DFT results

Formula & Symmetry & Case & Theory & Remark & Result & lab value \\
\hline
AlSc & P4/mmm & - & r2SCAN & - & average volume per atom 19.4 Å3/atom & - \\
AlGa2P3 & I-4m2 & - & PBEsol & - & minimum optical phonon frequency ω_min at the Γ point (imaginary modes negative) 95.58 cm⁻¹; isotropic average of the lattice thermal conductivity tensor at room temperature 44.88 W/mK; in-plane (⊥ c) lattice thermal conductivity at room temperature 48.16 W/mK; mean phonon thermal conductivity κph at room temperature, excluding phonon-isotope scattering 46.08 W/mK & - \\
B2 AlRu & Pm-3m & under biaxial strain of +2.4% in the (001) plane, other dimensions fixed & PBEsol & - & minimum optical phonon frequency ω_min at the Γ point (imaginary modes negative) 288.9 cm⁻¹; phonon-limited basal-plane resistivity at room temperature 8.091 μΩ·cm; phonon contribution to the c-axis resistivity at room temperature 7.936 μΩ·cm; EPC constant λ 0.399; electron mean free path (EMFP) at room temperature 7.619 nm & unstrained AlRu (Pm-3m): resistivity = 14.3 μΩ cm (polycrystal, 300 K, van der Pauw) \\
N2OsZr2 & I4/mmm & - & r2SCAN & - & magnetization M 0.00 μB per atom & - \\
N2SiZn & R3m & biaxially strained by +1.5% in the (11-20) plane & PBE & - & calculated direct band gap 0.620 eV & - \\
Cr2F6K & P2_1/c & - & r2SCAN+U & - & ΔHf -2.98 eV/atom & - \\
Br2Cl4Cs2HgTl & I4/mmm & - & r2SCAN+rVV10 & - & magnetization M 0.00 μB per atom & - \\
F6FeNi & P4/m & - & r2SCAN+U & - & ρ 3.64 g/cm^3; energy above the convex hull of competing phases 54 meV/atom & - \\
AuNaTe & P6_3/mmc & spin-unpolarized & r2SCAN & - & average volume per atom 26.6 Å3/atom & AuNaTe (P63/mmc): volume = 25.54 Å³/atom (diffraction) \\
FeGeSc & P-62m & - & r2SCAN & - & root-mean-square band velocity at EF 1.06 10⁵ m/s; difference in squared plasma frequency (majority spin minus minority spin) 0.0 eV² & - \\
CdMgTe3Zn(11-20) surface & P3m1 & film thickness 6.8 Å & PBE & - & average nearest-neighbor distance 2.718 Å; slab thickness between the outermost nuclei 5.113 Å; closest atom–atom distance 2.611 Å & - \\
Cl5Rb3V & P2_1/m & - & r2SCAN+rVV10 & - & ρ 3.24 g/cm^3; energy above the convex hull of competing phases 38 meV/atom; atomization energy per atom 3.67 eV/atom & - \\
silicon–germanium with 23% germanium content, grown at 700 °C and doped with zinc to 10^19 atoms/cm³ & - & - & HSE (25% exact exchange in Si, 33% in Ge) defect energies with mass action & in holes, at the solubility limit & log10 of the doping limit in cm⁻³ 13.95 & - \\
MoSeTe & P6_3mc & freestanding sheet, 2-layer slab & LDA & - & cleavage energy Ecl 0.30 J/m² & - \\
AlCu & P4/mmm & - & PBEsol & - & DOS within ~0.4 eV of EF 0.308 states/eV per atom; max. Γ phonon freq. (computed cell) 333.2 cm⁻¹ & - \\
AlN & F-43m & under 3 GPa pressure & r2SCAN & - & calculated direct band gap 4.972 eV & AlN (F-43m): smallest direct gap = 5.93 eV (film, spectroscopic ellipsometry) \\
GaPbY & F-43m & - & PET-OMAD-S (machine-learned potential) & - & ΔHf -0.26 eV/atom & - \\
KNa2Sb4Zn2 & P4/nmm & - & r2SCAN & - & ΔHf -0.37 eV/atom & - \\
CdS & P63mc & on the lattice of CdSe & PBE & - & GH 18.01 GPa; VRH-averaged elastic modulus E 44.30 GPa; elastic tensor component C11 53.03 GPa; elastic tensor component C12 17.14 GPa; elastic tensor component C13 12.24 GPa & unstrained CdS (P63mc): Young's modulus = 41 GPa (polycrystal, 298 K), C11 = 90.7 GPa; unstrained CdS (hexagonal, P63mc): shear modulus = 15 GPa (polycrystal, 293 K), C12 = 58.1 GPa (single crystal, constant electric field), C13 = 46.2 GPa (single crystal) \\
GeSSe & - & sheet & HSE06 & - & calculated band gap 0.64 eV & - \\
SnTe4ThTl2 & C2/m & - & PBEsol & - & mean linear thermal expansion coefficient at room temperature (full QHA, PBEsol) 22.0 ×10⁻⁶ K⁻¹; degree of compensation of positive thermal expansion by NTE modes at room temperature, calculated with PBEsol 0.0 % & - \\
BaSb2 & Pa-3 & - & PET-OMat-S (machine-learned potential) & - & ΔHf -0.24 eV/atom & - \\
K3BP2 & Immm & - & r2SCAN+rVV10 & - & magnetization M 0.00 μB per atom & - \\
F3Li3MnO & P4/nmm & - & r2SCAN & - & ρ 3.42 g/cm^3; energy above the convex hull of competing phases 48 meV/atom; atomization energy per atom 4.49 eV/atom & - \\